DFT results

β-BeO by HSE06@PBE -> calculated minimum direct energy gap 9.164 eV [expt.: BeO (wurtzite, P63mc): band gap 10.6 eV]